NiZr4(PO4)6 (Pc, #7)
functional: hybrid DFT (HSE06)
computed direct gap Eg^dir: 4.70 eV

Rb2Mn2C12O12·2H2O (P21/c, #14)
functional: hybrid DFT (HSE06)
computed direct gap Eg^dir: 3.39 eV

TeO3 (Pnma, #62)
functional: GW (G0W0 from r2SCAN)
computed direct gap Eg^dir: 3.34 eV
QP renormalization factor Z_VBM: 0.75
quasiparticle renormalization factor Z at the CBM: 0.79
computed Eg^SOC: 3.32 eV
computed min. direct gap (incl. SOC): 3.35 eV
experiment: TeO3 (VF3-type rhombohedral (phase I, beta-TeO3), R-3c): band gap = 3.25 eV (powder)

CsInP2S7 (C2, #5)
functional: r2SCAN+rVV10
computed direct gap Eg^dir: 2.48 eV

Mg3(BO3)2 (Pnnm, #58)
functional: hybrid DFT (HSE06)
computed direct gap Eg^dir: 7.69 eV

MnVI4 (P2/m, #10)
functional: hybrid DFT (HSE06)
computed direct gap Eg^dir: 3.39 eV
computed Eg^SOC: 3.33 eV

K2H7P3O9 (P-1, #2)
functional: DFT (r2SCAN)
computed direct gap Eg^dir: 7.29 eV

C14H18Cl2N6O6Pd (P-1, #2)
functional: hybrid DFT (HSE06)
computed direct gap Eg^dir: 3.38 eV
computed Eg^SOC: 3.27 eV

TlPbIn2Br6 (R3, #146)
functional: hybrid DFT (HSE06)
computed direct gap Eg^dir: 0.73 eV

Na2Cu2SnS4 (C2/m, #12)
functional: hybrid DFT (HSE06)
computed direct gap Eg^dir: 0.48 eV
computed Eg^SOC: 0.48 eV
computed min. direct gap (incl. SOC): 0.48 eV

CoFeO3 (R-3, #148)
functional: hybrid DFT (HSE06)
computed direct gap Eg^dir: 3.42 eV

K2FeNpO6 (Fm-3m, #225)
functional: hybrid DFT (HSE06)
computed direct gap Eg^dir: 2.43 eV
computed Eg^SOC: 2.26 eV